When rhombohedral Sc$_2$BiAs (R-3m, No. 166) is calculated with GGA-PBEsol, the lowest Γ-point phonon frequency excluding acoustic modes (imaginary reported as negative) is 115.8 1/cm, the average linear thermal expansion coefficient at 300 K is 11.17 ppm/K, the Grüneisen constant γ at 300 K is 1.502, the constant-pressure heat capacity at 300 K is 96.84 J/(mol K) and the entropy at 298.15 K is 141.92 J/(mol K). We ran PBEsol+DMFT on rhombohedral Ti$_3$Te$_2$Se (R32, No. 155) and found that its linear specific heat coefficient γ is 3.366 mJ/(mol K²). We ran r2SCAN meta-GGA on Ba8Ca3Nb5O24 (I4/mmm) and found that its distance to the convex hull is 36 meV/atom, its cohesive energy is 6.24 eV per atom, its DOS at the Fermi level is 0.24 per eV per atom, its Sommerfeld constant without mass enhancement is 23.2 mJ/(mol K²) and its density ρ is 5.74 g/cm3. When triclinic Se$_2$S (P1, No. 1) is calculated with r²SCAN+rVV10, the vibrational entropy S$_{vib}$ at T = 50 K is 27.3 J/(mol K), the vibrational entropy S$_{vib}$ at T = 100 K is 55.2 J/(mol K), the vibrational entropy S$_{vib}$ at T = 200 K is 94.8 J/(mol K), the vibrational entropy S$_{vib}$ at T = 298 K is 121.5 J/(mol K), the vibrational entropy S$_{vib}$ at T = 600 K is 171.9 J/(mol K) and the vibrational entropy S$_{vib}$ at T = 1000 K is 209.4 J/(mol K). When Ba3Nb2HfO9 (P-3m1) is calculated with PBEsol+DMFT, the linear specific heat coefficient γ is 16.66 mJ/(mol K²). We ran PBEsol+DMFT on triclinic Zr$_8$OsRu (P-1, No. 2) and found that its linear specific heat coefficient γ is 29.50 mJ/(mol K²). When Ti3Rh4In (Pmma) is calculated with r2SCAN meta-GGA, the distance to the convex hull is 34 meV/atom, the cohesive energy is 5.54 eV per atom, the DOS at the Fermi level is 0.82 per eV per atom, the Sommerfeld constant without mass enhancement is 15.44 mJ/(mol K²) and the density ρ is 9.16 g/cm3. We ran PBEsol+DMFT on tetragonal BaFeCoP$_2$ (I-4m2, No. 119) and found that its linear specific heat coefficient γ is 5.605 mJ/(mol K²). We ran PBEsol+DMFT on A15 V$_3$Ge (shear strain of +1.2% between the [001] and [110] directions) and found that its linear specific heat coefficient γ is 23.848 mJ/(mol K²). When V3Ge (Pm-3n) is measured, the Sommerfeld coefficient is 32.32 mJ/(mol K²) (by relaxation calorimetry, on a polycrystal). We ran r2SCAN meta-GGA on hexagonal Mg$_2$RuGa (P6$_3$/mmc, No. 194) and found that its distance to the convex hull is 22 meV/atom, its cohesive energy is 3.35 eV per atom, its DOS at the Fermi level is 0.47 per eV per atom, its Sommerfeld constant without mass enhancement is 4.40 mJ/(mol K²) and its density ρ is 5.20 g/cm3. When a thin (110)-oriented layer of Fe$_2$CuAl$_3$ (~8 Å thick, outermost Cu replaced by Ag) is calculated with PBEsol+DMFT, the linear specific heat coefficient γ is 39.702 mJ/(mol K²). When trigonal ordered Zr$_{0.25}$Ti$_{1.75}$O (P3m1, No. 156) is calculated with PBEsol+DMFT, the linear specific heat coefficient γ is 2.874 mJ/(mol K²). We ran r2SCAN meta-GGA on a-Co$_{82}$Hf$_{18}$ (remark: a learned potential made the glass; some cells are partly ordered) and found that its vibrational entropy S$_{vib}$ at 300 K is 3.91 k_B per atom and its zero-point energy is 32.7 meV/atom. When orthorhombic TiGeO$_4$ (Cmmm, No. 65) is calculated with PET-OMAD-S (machine-learned potential), the lowest Γ-point phonon frequency excluding acoustic modes (imaginary reported as negative) is 117.8 1/cm, the average linear thermal expansion coefficient at 300 K is 6.404 ppm/K, the Grüneisen constant γ at 300 K is 1.357, the constant-pressure heat capacity at 300 K is 110.10 J/(mol K) and the entropy at 298.15 K is 94.68 J/(mol K). When tetragonal Nb$_5$Fe (P4/mmm, No. 123) is calculated with PBEsol+DMFT, the linear specific heat coefficient γ is 21.480 mJ/(mol K²). When orthorhombic ordered Ge$_{0.4}$Sn$_{0.6}$ (Imma, No. 74) is calculated with PET-OMAD-S (machine-learned potential), the lowest Γ-point phonon frequency excluding acoustic modes (imaginary reported as negative) is 34.41 1/cm, the average linear thermal expansion coefficient at 300 K is 4.228 ppm/K, the Grüneisen constant γ at 300 K is 0.447, the constant-pressure heat capacity at 300 K is 23.91 J/(mol K) and the entropy at 298.15 K is 41.66 J/(mol K).